DFT results

Ba2ScHO3 (I4mm)
functional: r2SCAN
electrons per atom (filled shells, H 1s): 1.6
band centre from the valence band top (filled shells, H 1s): -1.08 eV

4H-ZnS, N substituting for S, 2a position (0, 0, 0.19), optimal growth conditions for forming this defect
functional: r2SCAN with HSE06 band edges
remark: further charges may be stable
formation energy with Fermi level in mid gap: 1.48 eV

BaAgNbSe4 (P21/m)
functional: HSE06
calculated least direct gap: 2.18 eV
calculated band gap with spin-orbit coupling: 2.09 eV

intermetallic Ca2Cu3 (Immm)
functional: PBEsol
remark: without LO-TO splitting
highest zone-center phonon frequency: 217 cm-1

Co(0001) in contact with Ti-terminated PbTiO3(100)
functional: r2SCAN+rVV10
spacing: 1.88 Å

C14H14F2N2OZn (P-1)
functional: GW (G0W0 from PBEsol)
calculated band gap: 3.82 eV

SnCl2F2 (P-1)
functional: r2SCAN+rVV10
mean Bader charge (Sn): 2.48 e
mean Bader charge (Cl): -0.50 e
mean Bader charge (F): -0.74 e

Cs2Pr2NpSe6 (cesium praseodymium neptunium selenide) (C2/m)
functional: r2SCAN+rVV10 shifted to the HSE06 gap
remark: 4f levels left out
calculated onset above band gap: 0.21 eV
onset of direct absorption at 10 per μm: 3.04 eV
direct absorption at 589 nm: 0.00 per μm
efficiency of an ideal solar cell 0.5 μm thick by direct absorption: 9.1 %

YAu2Si2 (yttrium gold silicide) (P4/nmm)
functional: r2SCAN
absorption of a small sphere in water (400 to 700 nm): 13 μm²/μm³
absorption of a small sphere in water (700 to 1350 nm): 5.4 μm²/μm³

rock-salt KF, ε_biax = +1.6% in the (111) plane
functional: PBEsol
volume: 19.0 Å³/atom
measured: unstrained KF (Fm-3m): volume = 19.11 Å³/atom (diffraction)

intermetallic Ta2V3Cu (R-3m)
functional: PBEsol
lowest optical phonon at the zone centre (negative if imaginary): 127.5 cm⁻¹

AgIn2AsS2 (I-4m2), self-trapped hole
functional: r2SCAN+rVV10
remark: no self-trapped carrier was found
trapping energy: 0.00 eV